Researchers measured YGeAu (P63mc, Z = 2, single crystal, 295 K, single-crystal X-ray diffraction) and found that its volume of the unit cell is 122.8 Å³, or 20.46 Å³ per atom.
Researchers measured MnH9C3N2Cl3O2 (Pca21, Z = 4, 293 K, diffraction) and found that its volume of the unit cell is 990.9 Å³, or 12.39 Å³ per atom.
When Al3Nb (D0_22, I4/mmm, 8 atoms per cell, polycrystal, about 0.6 at.% Ni dissolved, X-ray diffraction) is measured, the volume of the unit cell is 127 Å³, or 15.88 Å³ per atom.
When La (fcc, Fm-3m, 4 atoms per cell, polycrystal, 293 K, X-ray diffraction) is measured, the volume of the unit cell is 149.3 Å³, or 37.32 Å³ per atom.
When LuNiBi (half-Heusler (MgAgAs type), F-43m, 12 atoms per cell, single crystal, X-ray diffraction) is measured, the volume of the unit cell is 254.8 Å³, or 21.24 Å³ per atom.
When HgBa2Ca3Cu4O10 (Hg-1234, P4/mmm, 20 atoms per cell, 79% Hg site occupancy, excess oxygen) is measured, the volume of the unit cell is 280.7 Å³, or 14.04 Å³ per atom.
When LaBiPd (F-43m, Z = 4) is measured, the volume of the unit cell is 317.2 Å³, or 26.43 Å³ per atom.
When Sb2Pb2O7 (Fd-3m, Z = 8, diffraction) is measured, the volume of the unit cell is 1125 Å³, or 12.78 Å³ per atom.
Researchers measured Bi4Br2O5 (P21, 44 atoms per cell, diffraction) and found that its volume of the unit cell is 874 Å³, or 19.86 Å³ per atom.
Researchers measured C3H3ON (P21/c, 64 atoms per cell, 298 K, diffraction) and found that its volume of the unit cell is 641.8 Å³, or 10.03 Å³ per atom.
When S (P21/c, 28 atoms per cell, diffraction) is measured, the volume of the unit cell is 680.5 Å³, or 24.30 Å³ per atom.
Researchers measured Nb3Te4 (P63/m, 14 atoms per cell, diffraction) and found that its volume of the unit cell is 359.6 Å³, or 25.69 Å³ per atom.
When TlMnCl3 (Pm-3m, Z = 1, X-ray powder photographs) is measured, the volume of the unit cell is 126.9 Å³, or 25.38 Å³ per atom.
When CoNb4Se8 (2x2 ordered Co-intercalated 2H-NbSe2, P63/mmc, 26 atoms per cell, 295 K, single crystal X-ray diffraction) is measured, the volume of the unit cell is 513.5 Å³, or 19.75 Å³ per atom.
Researchers measured Cu2ZnSnSe4 (I-4, 16 atoms per cell, powder) and found that its volume of the unit cell is 369 Å³, or 23.06 Å³ per atom.
When Fe2TiO4 (spinel, Fd-3m, 56 atoms per cell) is measured, the volume of the unit cell is 618.7 Å³, or 11.05 Å³ per atom.
When C (diamond, Fd-3m, 8 atoms per cell) is measured, the volume of the unit cell is 45.1 Å³, or 5.64 Å³ per atom.
When Dy5Ir4Si10 (Sc5Co4Si10 type, P4/mbm, Z = 2) is measured, the volume of the unit cell is 667.8 Å³, or 17.57 Å³ per atom.
When BaNaZr2F11 (I41/a, 120 atoms per cell, 293 K, diffraction) is measured, the volume of the unit cell is 1596 Å³, or 13.30 Å³ per atom.
When SrAl2Si2 (trigonal CaAl2Si2-type, P-3m1, Z = 1, powder XRD) is measured, the volume of the unit cell is 113 Å³, or 22.59 Å³ per atom.
When Cs2HfI6 (Fm-3m, 36 atoms per cell, diffraction) is measured, the volume of the unit cell is 1565 Å³, or 43.46 Å³ per atom.
Researchers measured Al4C4Si (hexagonal, P63mc, 18 atoms per cell) and found that its volume of the unit cell is 201.6 Å³, or 11.20 Å³ per atom.
Researchers measured Y2O3 (Ia-3, 80 atoms per cell, diffraction) and found that its volume of the unit cell is 1193 Å³, or 14.91 Å³ per atom.
Researchers measured Tl2TeCl6 (K2PtCl6 type, Fm-3m, 36 atoms per cell) and found that its volume of the unit cell is 1033 Å³, or 28.70 Å³ per atom.